Simulation summary

Task: estimate the DFT-PBE result for CrMnSi2 (space group P21) (+1% uniaxial strain along [010]).
Answer: density of states within about 0.2 eV of the Fermi level 0.793 states/eV per atom, spin polarisation near the Fermi level 1.57 %, largest spin moment on one atom 1.249 μB, energy relative to the unstrained cell 1.133 meV/atom and uniaxial stress, positive in tension 2.958 GPa

Task: estimate the DFT (r2SCAN) result for the Li-Rh-Al compound LiRhAl2 (space group Fm-3m, no. 225).
Answer: density of states within about 0.2 eV of the Fermi level 0.356 states/eV per atom and mean Fermi velocity 8.569 10⁵ m/s

As measured, Pt (Fm-3m) has a plasma energy of 5.1 eV.
Q: What does DFT (r2SCAN) give for fcc Pt?
A: The density of states within about 0.2 eV of the Fermi level is 1.751 states/eV per atom, the mean Fermi velocity is 4.345 10⁵ m/s, the Drude plasma energy (mean over directions) is 8.882 eV and the resistivity times mean free path, ρλ (mean over directions) is 3.591 10⁻¹⁶ Ω m².

When MgAg (Pm-3m) is measured, the C11 is 85 GPa and the C12 is 57.65 GPa (beta', single crystal, 200 K).
Q: What does DFT-PBEsol give for B2 MgAg (space group Pm-3m)?
A: The density of states within about 0.2 eV of the Fermi level is 0.279 states/eV per atom, the mean Fermi velocity is 12.72 10⁵ m/s, the shear modulus (Hill average) is 31.86 GPa, the Young's modulus (Hill average) is 83.48 GPa, the elastic constant C11 is 91.10 GPa and the elastic constant C12 is 64.24 GPa.

Task: estimate the WC result for TaWSi (tantalum tungsten silicide) (space group P3m1, no. 156) (on the lattice of TaNbSi).
Answer: density of states within about 0.2 eV of the Fermi level 0.542 states/eV per atom and mean Fermi velocity 5.824 10⁵ m/s

Task: estimate the DFT (LDA) result for niccolite (NiAs) (+2% biaxial strain in the (11-20) plane).
Answer: density of states within about 0.2 eV of the Fermi level 0.543 states/eV per atom, mean Fermi velocity 5.829 10⁵ m/s, energy relative to the unstrained cell 6.411 meV/atom and mean in-plane stress, positive in tension 3.609 GPa

In the lab, unstrained In (I4/mmm) shows a plasma energy of 10.9 eV (unrestricted Drude plus two-Lorentz fit).
Task: estimate the DFT (r2SCAN) result for In (space group I4/mmm, no. 139) (+1% biaxial strain in the (001) plane).
Answer: density of states within about 0.2 eV of the Fermi level 0.440 states/eV per atom, mean Fermi velocity 15.65 10⁵ m/s, Drude plasma energy (mean over directions) 10.83 eV, Drude plasma energy (in the basal plane) 11.04 eV, Drude plasma energy (along c) 10.39 eV and resistivity times mean free path, ρλ (mean over directions) 7.053 10⁻¹⁶ Ω m²

Task: estimate the PW91 result for CsCl-type CoAl (at 15 GPa).
Answer: density of states within about 0.2 eV of the Fermi level 0.385 states/eV per atom and mean Fermi velocity 3.383 10⁵ m/s

Task: estimate the DFT-PBEsol result for AlB2-type ZrB2 (+1% biaxial strain in the (10-10) plane).
Answer: density of states within about 0.2 eV of the Fermi level 0.102 states/eV per atom, Drude plasma energy (mean over directions) 4.420 eV, resistivity times mean free path, ρλ (mean over directions) 22.81 10⁻¹⁶ Ω m², energy relative to the unstrained cell 3.758 meV/atom and mean in-plane stress, positive in tension 5.906 GPa

In the lab, unstrained TiN (Fm-3m) shows a plasma energy of 7 eV.
Q: What does DFT-PBEsol give for osbornite (TiN) (-3.6% uniaxial strain along [110])?
A: The density of states within about 0.2 eV of the Fermi level is 0.393 states/eV per atom, the mean Fermi velocity is 7.336 10⁵ m/s, the Drude plasma energy (mean over directions) is 8.010 eV, the resistivity times mean free path, ρλ (mean over directions) is 5.901 10⁻¹⁶ Ω m², the energy relative to the unstrained cell is 18.46 meV/atom and the uniaxial stress, positive in tension is -18.06 GPa.

Task: estimate the DFT-PBEsol result for β-Sn (space group I41/amd, no. 141).
Answer: density of states within about 0.2 eV of the Fermi level 0.468 states/eV per atom, mean Fermi velocity 12.92 10⁵ m/s, Drude plasma energy (mean over directions) 9.150 eV, Drude plasma energy (in the basal plane) 9.435 eV, Drude plasma energy (along c) 8.550 eV and resistivity times mean free path, ρλ (mean over directions) 8.259 10⁻¹⁶ Ω m²

Task: estimate the DFT-PBEsol result for the Ga-Ni compound Ga3Ni2 (space group P-3m1, no. 164).
Answer: density of states within about 0.2 eV of the Fermi level 0.273 states/eV per atom, Drude plasma energy (mean over directions) 5.507 eV, Drude plasma energy (in the basal plane) 5.904 eV, Drude plasma energy (along c) 4.614 eV, resistivity times mean free path, ρλ (mean over directions) 12.77 10⁻¹⁶ Ω m² and resistivity times mean free path, ρλ (in the basal plane) 11.25 10⁻¹⁶ Ω m²

Q: What does DFT (LDA) give for the Ru-Co-Ni-Al compound RuCoNiAl3 (space group P4mm, no. 99)?
A: The density of states within about 0.2 eV of the Fermi level is 0.393 states/eV per atom.

Q: What does PBE+SOC give for face-centered cubic Au (at 4.5 GPa)?
A: The density of states within about 0.2 eV of the Fermi level is 0.290 states/eV per atom and the mean Fermi velocity is 13.14 10⁵ m/s.

Task: estimate the DFT-PBEsol result for GaAlAs2 (gallium aluminum arsenide) (space group R-3m, no. 166).
Answer: density of states within about 0.2 eV of the Fermi level 0.503 states/eV per atom, mean Fermi velocity 7.406 10⁵ m/s, shear modulus (Hill average) 22.31 GPa, Young's modulus (Hill average) 61.44 GPa, elastic constant C11 111.1 GPa and elastic constant C12 64.21 GPa

Task: estimate the DFT-PBE result for PdTe2 (palladium telluride) (space group P-3m1, no. 164) (+1.2% biaxial strain in the (0001) plane).
Answer: density of states within about 0.2 eV of the Fermi level 0.500 states/eV per atom, mean Fermi velocity 6.148 10⁵ m/s, energy relative to the unstrained cell 2.513 meV/atom and mean in-plane stress, positive in tension 1.261 GPa

Task: estimate the LAK result for TiVO4 (space group I-4m2) (at 16 GPa).
Answer: density of states within about 0.2 eV of the Fermi level 0.365 states/eV per atom, spin polarisation near the Fermi level 98.84 % and largest spin moment on one atom 0.979 μB

Q: What does DFT (r2SCAN) give for A15 V3Si?
A: The density of states within about 0.2 eV of the Fermi level is 1.411 states/eV per atom.

Task: estimate the revPBE result for TiMoC (titanium molybdenum carbide) (space group P3m1, no. 156).
Answer: density of states within about 0.2 eV of the Fermi level 0.626 states/eV per atom and mean Fermi velocity 1.966 10⁵ m/s

Task: estimate the DFT-PBE result for B1 ScSb (-0.5% biaxial strain in the (110) plane).
Answer: density of states within about 0.2 eV of the Fermi level 0.181 states/eV per atom, mean Fermi velocity 6.635 10⁵ m/s, energy relative to the unstrained cell 0.603 meV/atom and mean in-plane stress, positive in tension -0.624 GPa

Task: estimate the r²SCAN+SOC result for the Nb-Ru-Rh-Al compound NbRuRhAl (space group P4mm, no. 99).
Answer: density of states within about 0.2 eV of the Fermi level 0.597 states/eV per atom and mean Fermi velocity 4.203 10⁵ m/s

Task: estimate the DFT-PBEsol result for Nb2CrSe4 (niobium chromium selenide) (space group C2/m, no. 12) (-1% uniaxial strain along [100]) (remark: doubtful).
Answer: density of states within about 0.2 eV of the Fermi level 0.870 states/eV per atom, energy relative to the unstrained cell 0.947 meV/atom and uniaxial stress, positive in tension -1.605 GPa

Task: estimate the DFT-PBE result for the (11-20) surface of TaSi2C2Sn (space group P3m1, no. 156) (4.7 Å film).
Answer: density of states within about 0.2 eV of the Fermi level 0.479 states/eV per atom

Q: What does DFT (LDA) give for YCd (space group Pm-3m)?
A: The density of states within about 0.2 eV of the Fermi level is 1.213 states/eV per atom and the mean Fermi velocity is 2.807 10⁵ m/s.

Q: What does DFT (LDA) give for CsCl-type MgPd (space group Pm-3m) (+2% biaxial strain in the (001) plane)?
A: The density of states within about 0.2 eV of the Fermi level is 0.330 states/eV per atom.

Task: estimate the DFT-PBE result for WTiC2 (tungsten titanium carbide) (space group P-4m2, no. 115) (on the lattice of WSiC2).
Answer: density of states within about 0.2 eV of the Fermi level 0.420 states/eV per atom and mean Fermi velocity 5.130 10⁵ m/s

Task: estimate the DFT-PBEsol result for SnSi3C2Ge2 (space group Pm, no. 6) (+1.6% biaxial strain in the (010) plane).
Answer: density of states within about 0.2 eV of the Fermi level 0.084 states/eV per atom, energy relative to the unstrained cell 6.708 meV/atom and mean in-plane stress, positive in tension 4.014 GPa

Task: estimate the DFT-PBEsol result for D022 TaNi3.
Answer: density of states within about 0.2 eV of the Fermi level 0.374 states/eV per atom, mean Fermi velocity 4.372 10⁵ m/s, shear modulus (Hill average) 104.8 GPa, Young's modulus (Hill average) 275.5 GPa, elastic constant C11 335.1 GPa and elastic constant C12 220.0 GPa

Q: What does DFT (LDA) give for HfZrTi2N4 (hafnium zirconium titanium nitride) (space group I-4m2, no. 119)?
A: The density of states within about 0.2 eV of the Fermi level is 0.387 states/eV per atom.

Q: What does LAK give for the Ru-Cu compound RuCu (space group P-6m2, no. 187) (on the lattice of CoCu)?
A: The density of states within about 0.2 eV of the Fermi level is 0.937 states/eV per atom and the mean Fermi velocity is 4.752 10⁵ m/s.

Q: What does LDA (VWN) give for Zr2TiC3 (zirconium titanium carbide) (space group P-3m1, no. 164)?
A: The density of states within about 0.2 eV of the Fermi level is 0.154 states/eV per atom.

Q: What does r²SCAN+rVV10 give for fcc Pb?
A: The density of states within about 0.2 eV of the Fermi level is 0.477 states/eV per atom and the mean Fermi velocity is 14.81 10⁵ m/s.